Calculated properties

Compound & Symmetry & System & observed & Functional & Remark & Result \\
\hline
corundum-type In2O3 & - & +2.4% biaxial strain parallel to (0001) & - & PBE & doubtful & ε(0) 15.6 \\
RbOH & No. 36 & - & - & r2SCAN+rVV10 & - & atomic volume 15.2 Å3/atom \\
PbZnCl6 & No. 5 & - & - & HSE06 & - & calculated band gap 2.76 eV \\
Rb4NaBi2 & No. 166 & - & - & HSE06 & - & calculated band gap 0.00 eV \\
orthorhombic NH3BH3 & - & - & density = 0.7799 g/cm³ (orthorhombic (low-temperature), 200 K, from measured cell) & r2SCAN+rVV10 & - & crystal density 0.84 g/cc; E_compound − E_competing phases 48 meV atom⁻¹; cohesive energy 3.45 eV atom⁻¹ \\
RbSb3Se5 & No. 62 & - & - & r2SCAN+rVV10 & - & wavenumber of the softest optical phonon 16 1/cm; max. Gamma-point phonon frequency (incl. LO/TO splitting) 212 1/cm \\
CdZnS2 & P3m1 & +1% biaxial strain in the (0001) plane & - & GW (G0W0@PBE) & - & calculated band gap 2.29 eV \\
cubic ReO3 & Pm-3m & at 10 GPa & - & SevenNet-0 (machine-learned potential) & - & minimum optical phonon frequency ω_min at the Γ point (imaginary modes negative) 107.1 1/cm \\
TiNbCP & No. 123 & - & - & PBEsol & - & electronic density of states near the Fermi level (within about 0.2 eV) 0.492 states/eV per atom; mean Fermi velocity ⟨vF⟩ 5.978 10⁵ m/s; G_VRH 131.6 GPa; polycrystalline Young's modulus (Hill) 327.4 GPa; C11 396.9 GPa; C13 70.35 GPa \\
Pb2AlTaO6 & No. 225 & - & - & r2SCAN & - & magnetization M 0.00 Bohr magnetons per atom \\
CmWO3N & No. 2 & - & - & r2SCAN+rVV10 & - & crystal density 10.44 g/cc; E_compound − E_competing phases 25 meV atom⁻¹; cohesive energy 6.80 eV atom⁻¹ \\
Hf2ZrCN2 & No. 156 & - & - & PET-OMat-S (machine-learned potential) & without LO-TO splitting & highest Γ-point phonon frequency 598 1/cm \\
TiNbN2 & R3m & - & - & r2SCAN & - & formation enthalpy -1.56 eV atom⁻¹ \\
ZrTi2O2 & Cmmm & - & - & r2SCAN & - & magnetization M 0.00 Bohr magnetons per atom \\
RbCaCl3 & R-3c & - & - & DD-r2SCANH with spin-orbit coupling & - & calculated band gap 8.79 eV \\
NaIrS2 & No. 166 & - & - & r2SCAN & - & crystal density 6.53 g/cc; E_compound − E_competing phases 16 meV atom⁻¹; cohesive energy 4.38 eV atom⁻¹ \\
RbN3 & P4/mmm & at 8 GPa & - & r2SCAN & - & electron effective mass 0.59 m_e \\
La3Ge & Cmcm & - & - & r2SCAN & - & atomic volume 32.8 Å3/atom \\
Cd3O(OH)4 & No. 166 & - & - & vdW-DF-cx & - & crystal density 5.68 g/cc; E_compound − E_competing phases 20 meV atom⁻¹ \\
α-Ti & - & -1.6% biaxial strain parallel to (0001) & unstrained Ti (P63/mmc): band gap = 0 eV (a metal, no gap) & AM05 & - & calculated band gap 0.00 eV \\
Sr4PdPb & Pmn21 & (100) surface, 10.7 Å film & - & PBE & - & calculated band gap 0.00 eV \\
S3Cl & No. 12 & - & - & r2SCAN+D3 & - & calculated band gap 2.18 eV \\
half-Heusler LiAlSi & - & -1% biaxial strain parallel to (110) & - & LDA & - & minimum optical phonon frequency ω_min at the Γ point (imaginary modes negative) 368.5 1/cm \\
Sr2ZnP2 & No. 72 & - & - & r2SCAN & - & electron Fröhlich coupling constant α 1.20; large electron polaron binding energy 41.0 meV; dimensionless Fröhlich parameter α (holes) 1.22; binding energy of the large hole polaron 41.5 meV; mean longitudinal optical phonon energy ħω_LO 34 meV \\